First-principles data

Experiment gives BiFeO3 (R3c) a bulk modulus of 100 GPa (powder, synchrotron XRD in a diamond anvil cell at room temperature). We ran r2SCAN+U on BiFeO3 (C2/c) and found that its incompressibility is 118 GPa.
When the Pb3P2S8(110) surface (P213) (top layer S, then half a plane of Pb2S4, S, P, S, Pb, Pb and S) is calculated with r2SCAN+rVV10, the energy of occupied surface states above the valence band maximum is 0.21 eV and the tensile surface stress τ averaged over in-plane directions is -0.1 N/m.
When Ni2V2O7 (P21/c) is calculated with r2SCAN+U, the rms vibrational amplitude of O in the a direction at 298 K is 0.087 Å, the square root of the b-axis mean-square displacement of O at 298 K is 0.083 Å and the root mean square atomic displacement (O, ∥ c, 298 K) is 0.084 Å.
When PdInTiTe3 (P21/m) is calculated with r2SCAN+rVV10, the cell volume per atom is 25.6 Å^3/atom.
We ran LDA (VWN) on the Pb3SSe2(010) surface (P21/m) (8.5 Å slab) and found that its calculated Eg is 1.12 eV.
When Na2SrCdAs2 (Pmc21) is calculated with r2SCAN+rVV10, the energy above the convex hull is 0.0 meV/atom, the cohesive energy is 2.77 eV/atom and the ρ is 4.44 g/cm³.
We ran r2SCAN with HSE06 band edges on vanadium on the Ir site in Ir2S3 (Pbcn) (in the growth environment that most promotes this defect) and found that its E_f(q = +1, EF = E_VBM) is 0.59 eV, its E_f(q = 0, EF = E_VBM) is 0.63 eV and its E_f(q = -1, EF = E_VBM) is 1.51 eV.
We ran r²SCAN on VNiCuZn (P4mm) (remark: The state that began with all its spins parallel has lost its moments, and lies 44 meV per spin above this order in r2SCAN, which is far less than parallel spins do in the model. So its spins don't follow the model, and none of these values can be relied on) and found that its antiferromagnetic ordering temperature is 252 K, its mean-field ordering temperature is 355 K, its θCW is -338 K and its magnon bandwidth is 139 meV.